First-principles data

Compound & Space group & Case & Theory & Remark & Result & measured \\
\hline
Zn7Mo6O24 & P-1 & - & r2SCAN+U & - & K_0 49 GPa & - \\
La4AuAl & P21/m & - & r²SCAN & - & aluminum electric field gradient (V_zz) -0.51 ×10²¹ V/m²; Al quadrupolar asymmetry parameter η_Q 0.97; magnitude of the Al quadrupole coupling constant 1.81 MHz; Al NQR frequency ν_NQR (highest line) 0.482 MHz & - \\
RbTlZnF6 & P312 & - & r2SCAN+SOC & - & bandgap (r2SCAN, SOC included) 3.52 eV & - \\
La4BiAsS2 & P2/m & - & r2SCAN+rVV10 & metallic, and in good metals electrons carry most of the heat & B/G ratio 1.78; P-wave velocity V_P 4.40 km/s; shear wave velocity 2.50 km/s; average speed of sound 2.78 km/s; characteristic Debye temperature Θ 269 K; minimal lattice thermal conductivity (k_min) 0.55 W/(m·K) & - \\
P & R-3m & - & DD-r2SCANH & - & calculated bandgap energy 4.56 eV & P (orthorhombic layered black phosphorus, Cmce): band gap 0.3 eV (electrical measurements) \\
NdTbS₃ & Pnma & - & r²SCAN & 4f levels left out & calculated bandgap energy 1.05 eV & - \\
La₆As₅S & C2/m & - & r2SCAN+rVV10 & - & mean atoms-in-molecules (AIM) basin volume for La 22.9 Å^3; mean atoms-in-molecules (AIM) basin volume for As 35.3 Å^3; mean atoms-in-molecules (AIM) basin volume for S 30.9 Å^3 & - \\
amorphous In42Sn27Ge18Si13 oxide & - & - & r2SCAN+rVV10 & a learned potential made the glass & c_v (harmonic, 100 K) 0.174 J g⁻¹ K⁻¹; c_v (harmonic, 150 K) 0.256 J g⁻¹ K⁻¹; c_v (harmonic, 200 K) 0.320 J g⁻¹ K⁻¹; c_v (harmonic, 250 K) 0.369 J g⁻¹ K⁻¹; c_v (harmonic, 300 K) 0.406 J g⁻¹ K⁻¹; c_v (harmonic, 400 K) 0.456 J g⁻¹ K⁻¹ & - \\
Fr2NpF6 & P-3m1 & - & r²SCAN & - & energy above hull (E_hull) 0.0 meV/atom; D_calc 6.69 g/cm³ & - \\
KPN₂ & I4̄2d & - & r²SCAN & - & magnetic moment per atom 0.00 μB per atom & - \\
SrY2S3 & Immm & - & HSE06 & - & calculated bandgap energy 0.00 eV & - \\
CuPdZr₂F₁₁ & C2/m & - & r²SCAN & - & D(E_F) 0.44 per eV per atom & - \\
Y₈CN₃S₃ & R3̄m & - & r²SCAN & - & mean atoms-in-molecules (AIM) basin volume for Y 16.1 Å^3; mean atoms-in-molecules (AIM) basin volume for C 19.8 Å^3; mean atoms-in-molecules (AIM) basin volume for N 17.4 Å^3; mean atoms-in-molecules (AIM) basin volume for S 26.0 Å^3 & - \\
C14H12Cl6Si2 & P-1 & at 1.5 GPa & HSE06+BSE & - & exciton binding energy (lowest direct state) 1.579 eV; index of refraction at 589 nm (excitons included) 1.915 & - \\
Sc₂MgPt₄Al & P4/mmm & - & r²SCAN & - & ħω_p (intraband, unscreened) 6.21 eV; smallest eigenvalue of the unscreened plasma frequency tensor 2.43 eV; position of the lowest plasmon resonance 12.67 eV; Q_LSP (−ε′/ε″) at 633 nm 0.80; total solar absorptance of an opaque surface 31 %; visible light transmission (VLT) through a 10 nm film 40 % & - \\
Ti₄GaC₂ & Cmcm & - & r²SCAN & - & ε_2 at 0.5 eV excluding the intraband (Drude) term 40; ε_2 at 0.75 eV excluding the intraband (Drude) term 30; ε_2 at 1 eV excluding the intraband (Drude) term 22; ε_2 at 1.25 eV excluding the intraband (Drude) term 18; ε_2 at 1.5 eV excluding the intraband (Drude) term 18; ε_2 at 2 eV excluding the intraband (Drude) term 17 & - \\